Simulation summary

crystal	symmetry	expt.	method	result
Cs3KPu2Br9	C2/m	-	r2SCAN+rVV10	energy above hull 16 meV/atom; cohesive energy 3.59 eV/atom; states at Fermi level 0.42 per eV per atom; unenhanced Sommerfeld coefficient 14.7 mJ/(mol K²); density 4.52 g/cm³; formation energy with spin-orbit coupling -1.953 eV/atom
Ti3V3Sn2	Pmm2	-	r2SCAN meta-GGA	energy above hull 91 meV/atom; cohesive energy 4.56 eV/atom; states at Fermi level 0.84 per eV per atom; unenhanced Sommerfeld coefficient 15.92 mJ/(mol K²); density 6.54 g/cm³; formation energy with spin-orbit coupling -0.235 eV/atom
V₃Sb₂	C2/m, no. 12	V3Sb2 (Fe3Sn2 type, R-3m): density 7.27 g/cm³ (X-ray density, X-ray diffraction); V3Sb2 (R-3m): Sommerfeld coefficient 18.5 mJ/(mol K²) (at low temperatures, from the heat capacity, on a polycrystal)	r2SCAN meta-GGA	energy above hull 36 meV/atom; cohesive energy 4.06 eV/atom; states at Fermi level 0.48 per eV per atom; unenhanced Sommerfeld coefficient 5.65 mJ/(mol K²); density 7.03 g/cm³; formation energy with spin-orbit coupling -0.238 eV/atom
Y₃MgIn₂	P4/mmm, no. 123	-	r2SCAN meta-GGA	energy above hull 51 meV/atom; cohesive energy 3.61 eV/atom; states at Fermi level 0.55 per eV per atom; unenhanced Sommerfeld coefficient 7.86 mJ/(mol K²); density 5.40 g/cm³
Y12Ni6In	Im-3	-	r2SCAN meta-GGA	energy above hull 0.0 meV/atom; cohesive energy 4.54 eV/atom; states at Fermi level 0.89 per eV per atom; unenhanced Sommerfeld coefficient 39.7 mJ/(mol K²); density 5.53 g/cm³
Y₄IrGa₃	Pmm2, no. 25	-	r2SCAN meta-GGA	energy above hull 36 meV/atom; cohesive energy 4.79 eV/atom; states at Fermi level 0.77 per eV per atom; unenhanced Sommerfeld coefficient 14.48 mJ/(mol K²); density 6.77 g/cm³; formation energy with spin-orbit coupling -0.771 eV/atom
Cu₂NiGaS₄	I4̄2m, no. 121	-	r2SCAN meta-GGA	energy above hull 27 meV/atom; cohesive energy 3.92 eV/atom; states at Fermi level 0.37 per eV per atom; unenhanced Sommerfeld coefficient 6.96 mJ/(mol K²); density 4.46 g/cm³
ZrTi₂Ir₃	P4/mmm, no. 123	-	r2SCAN meta-GGA	energy above hull 35 meV/atom; cohesive energy 7.02 eV/atom; states at Fermi level 0.54 per eV per atom; unenhanced Sommerfeld coefficient 7.62 mJ/(mol K²); density 13.43 g/cm³; formation energy with spin-orbit coupling -0.942 eV/atom
SrRhAgP	P4/nmm	-	r2SCAN meta-GGA	energy above hull 122 meV/atom; cohesive energy 4.12 eV/atom; states at Fermi level 0.35 per eV per atom; unenhanced Sommerfeld coefficient 3.36 mJ/(mol K²); density 6.40 g/cm³
Ca₂Pd₄Ge₃	Cmce, no. 64	-	r2SCAN meta-GGA	energy above hull 52 meV/atom; cohesive energy 4.29 eV/atom; states at Fermi level 0.42 per eV per atom; unenhanced Sommerfeld coefficient 9.00 mJ/(mol K²); density 7.43 g/cm³
NbSi	Cmcm, no. 63	-	r2SCAN meta-GGA	energy above hull 41 meV/atom; cohesive energy 6.16 eV/atom; states at Fermi level 0.51 per eV per atom; unenhanced Sommerfeld coefficient 2.42 mJ/(mol K²); density 6.55 g/cm³
L21 Co₂CrSi	-	-	r2SCAN meta-GGA	energy above hull 0.0 meV/atom; cohesive energy 4.72 eV/atom; states at Fermi level 0.51 per eV per atom; unenhanced Sommerfeld coefficient 4.80 mJ/(mol K²); density 7.53 g/cm³
LaFeN3	P21/m	-	r2SCAN meta-GGA	energy above hull 195 meV/atom; cohesive energy 5.21 eV/atom; states at Fermi level 0.05 per eV per atom; unenhanced Sommerfeld coefficient 0.60 mJ/(mol K²); density 5.99 g/cm³
Ba₈Rh₃Pt	R3̄m, no. 166	-	r2SCAN+rVV10	energy above hull 24 meV/atom; cohesive energy 3.74 eV/atom; states at Fermi level 0.70 per eV per atom; unenhanced Sommerfeld coefficient 19.7 mJ/(mol K²); density 5.35 g/cm³; formation energy with spin-orbit coupling -0.270 eV/atom
Pd5TlTe	P4/mmm	-	r2SCAN meta-GGA	energy above hull 0.0 meV/atom; cohesive energy 3.84 eV/atom; states at Fermi level 0.38 per eV per atom; unenhanced Sommerfeld coefficient 6.37 mJ/(mol K²); density 11.47 g/cm³; formation energy with spin-orbit coupling -0.287 eV/atom
Ca4Au2Ge	R-3m	-	r2SCAN meta-GGA	energy above hull 84 meV/atom; cohesive energy 3.44 eV/atom; states at Fermi level 0.30 per eV per atom; unenhanced Sommerfeld coefficient 4.97 mJ/(mol K²); density 5.59 g/cm³; formation energy with spin-orbit coupling -0.717 eV/atom
ScRhAs	P6̄2m, no. 189	-	r2SCAN meta-GGA	energy above hull 0.0 meV/atom; cohesive energy 5.32 eV/atom; states at Fermi level 0.66 per eV per atom; unenhanced Sommerfeld coefficient 4.68 mJ/(mol K²); density 7.55 g/cm³
Ba₂GaTeSe₅	Cmc2₁, no. 36	-	r2SCAN+rVV10	energy above hull 73 meV/atom; cohesive energy 3.87 eV/atom; states at Fermi level 0.06 per eV per atom; unenhanced Sommerfeld coefficient 1.35 mJ/(mol K²); density 5.42 g/cm³; formation energy with spin-orbit coupling -1.256 eV/atom
Mg6Si2N	Fm-3m	-	r2SCAN meta-GGA	energy above hull 128 meV/atom; cohesive energy 2.99 eV/atom; states at Fermi level 0.42 per eV per atom; unenhanced Sommerfeld coefficient 8.82 mJ/(mol K²); density 2.37 g/cm³
VWRhIr	I-4m2	-	r2SCAN meta-GGA	energy above hull 39 meV/atom; cohesive energy 6.66 eV/atom; states at Fermi level 0.73 per eV per atom; unenhanced Sommerfeld coefficient 6.92 mJ/(mol K²); density 15.55 g/cm³; formation energy with spin-orbit coupling -0.359 eV/atom
ZrVRu	Imma, no. 74	-	r2SCAN meta-GGA	energy above hull 55 meV/atom; cohesive energy 5.99 eV/atom; states at Fermi level 0.76 per eV per atom; unenhanced Sommerfeld coefficient 5.37 mJ/(mol K²); density 8.25 g/cm³
Mg₄IrPtAl₂	P6̄m2, no. 187	-	r2SCAN meta-GGA	energy above hull 3 meV/atom; cohesive energy 4.01 eV/atom; states at Fermi level 0.44 per eV per atom; unenhanced Sommerfeld coefficient 8.32 mJ/(mol K²); density 6.36 g/cm³; formation energy with spin-orbit coupling -0.651 eV/atom
Fe₅Si	C2/m, no. 12	-	r2SCAN meta-GGA	energy above hull 36 meV/atom; cohesive energy 4.79 eV/atom; states at Fermi level 0.47 per eV per atom; unenhanced Sommerfeld coefficient 6.66 mJ/(mol K²); density 7.37 g/cm³
V₂Pd₃	Cmcm, no. 63	-	r2SCAN meta-GGA	energy above hull 33 meV/atom; cohesive energy 4.59 eV/atom; states at Fermi level 0.84 per eV per atom; unenhanced Sommerfeld coefficient 9.85 mJ/(mol K²); density 9.66 g/cm³
BaMgAgAu	R3m, no. 160	-	r2SCAN meta-GGA	energy above hull 28 meV/atom; cohesive energy 3.00 eV/atom; states at Fermi level 0.53 per eV per atom; unenhanced Sommerfeld coefficient 4.96 mJ/(mol K²); density 6.99 g/cm³; formation energy with spin-orbit coupling -0.492 eV/atom
Fr₃Rb₂(O₂)₄	C2/m, no. 12	-	r2SCAN+rVV10	energy above hull 44 meV/atom; states at Fermi level 0.62 per eV per atom; unenhanced Sommerfeld coefficient 18.8 mJ/(mol K²); density 5.02 g/cm³; formation energy with spin-orbit coupling -0.988 eV/atom
Ba₂PdPtSn₄	Amm2, no. 38	-	r2SCAN meta-GGA	energy above hull 2 meV/atom; cohesive energy 4.14 eV/atom; states at Fermi level 0.35 per eV per atom; unenhanced Sommerfeld coefficient 6.64 mJ/(mol K²); density 7.88 g/cm³; formation energy with spin-orbit coupling -0.773 eV/atom
LaCoAl	C2/m, no. 12	-	r2SCAN meta-GGA	energy above hull 52 meV/atom; cohesive energy 4.40 eV/atom; states at Fermi level 0.64 per eV per atom; unenhanced Sommerfeld coefficient 4.53 mJ/(mol K²); density 6.18 g/cm³
Sc₃Ni₇B₂	R3̄m, no. 166	-	r2SCAN meta-GGA	energy above hull 7 meV/atom; cohesive energy 5.30 eV/atom; states at Fermi level 0.60 per eV per atom; unenhanced Sommerfeld coefficient 16.8 mJ/(mol K²); density 6.59 g/cm³
Ca₂Rh₅InGe₂	P4/mbm, no. 127	-	r2SCAN meta-GGA	energy above hull 0.0 meV/atom; cohesive energy 4.84 eV/atom; states at Fermi level 0.36 per eV per atom; unenhanced Sommerfeld coefficient 8.5 mJ/(mol K²); density 8.30 g/cm³
LaEuBr₄	C2/c, no. 15	-	r2SCAN+rVV10	energy above hull 0.0 meV/atom; cohesive energy 4.30 eV/atom; states at Fermi level 0.13 per eV per atom; unenhanced Sommerfeld coefficient 1.80 mJ/(mol K²); density 5.44 g/cm³
NiSiTe	Pca2₁, no. 29	-	r2SCAN meta-GGA	energy above hull 220 meV/atom; cohesive energy 3.97 eV/atom; states at Fermi level 0.12 per eV per atom; unenhanced Sommerfeld coefficient 0.87 mJ/(mol K²); density 6.72 g/cm³; formation energy with spin-orbit coupling -0.097 eV/atom